Simulation summary

Experimentally, TeO3 (R-3c) has a volume of 11.27 Å³/atom (diffraction). HSE06 predicts that TeO3 in R-3c has a volume of 11.5 Å³/atom.

r²SCAN+U gives SrMnPuO6 in P-31c a volume of 14.3 Å³/atom.

r2SCAN predicts that tetragonal SrAcScO₄ in I4mm has an energy above hull of 32 meV/atom, a cohesive energy of 6.51 eV/atom, a density of 6.64 g/cm³ and a formation energy with spin-orbit coupling of -3.547 eV/atom.

rev-vdW-DF2 gives tetragonal Bi₂OS₂ in P4/nmm ((001) biaxial strain, ε = -2.25%) a mean electron mass of 0.22 m_e.

Experimentally, Cu2MnSnS4 (I-42m) has an ordered moment of 4.28 μB (for Mn, at 2 K, by neutron diffraction, on a single crystal). AM05 gives stannite Cu2MnSnS4 in I-42m a density of states within about 0.2 eV of the Fermi level of 0.085 states/eV per atom, a spin polarisation near the Fermi level of 26.62 % and a largest spin moment on one atom of 4.137 μB.

r2SCAN gives cubic CuCo₅Te₈ in F-43m a shear modulus of 35.9 GPa, a Young's modulus of 92.4 GPa, a Poisson ratio of 0.29, a density of 7.47 g/cm³, a hydrostatic bulk modulus of 73.0 GPa and a universal anisotropy index of 0.00.

r²SCAN+rVV10 predicts that an orthorhombic Na₂AuBi(110) slab in Cmcm (terminated by a half-occupied layer of Na, with Bi beneath, from the bulk band edges) has a surface ionization energy of 3.40 eV.

r2SCAN gives orthorhombic Sr₃V₂H₂O₅ in Immm (at a temperature of 300 K) a cubic forces at classical thermal displacements percent of harmonic of 14, a four phonon percent of heat carrying phonons scattering of 7 and a tunnelling percent of conductivity of 4.

HSE06+BSE gives orthorhombic ordered Mg₀.₅Cd₀.₅O in Pmmn (fixed MgZnO₂ cell) a refractive index at 589 nm with excitons of 2.050.

r²SCAN+U+rVV10 gives monoclinic Hg₃MoTe₂F₆ in C2/m a site moments (Mo) of 1.09 μB.

r2SCAN predicts that tetragonal Mo₄Ir₅Zn in P4/mmm has a plasma frequency of 6.56 eV, a rms Fermi velocity of 7.13 ×10⁵ m/s, a resistivity times mean free path of 8.59 ×10⁻¹⁶ Ω m², a lowest plasma frequency of 5.03 eV, a highest plasma frequency of 7.21 eV and a resistivity times mean free path along best axis of 7.08 ×10⁻¹⁶ Ω m².

r2SCAN gives the 193Ir Mössbauer spectrum of cubic TaCoIrZn in F-43m an isomer shift against Ir metal (Ir) of 1.18 mm/s.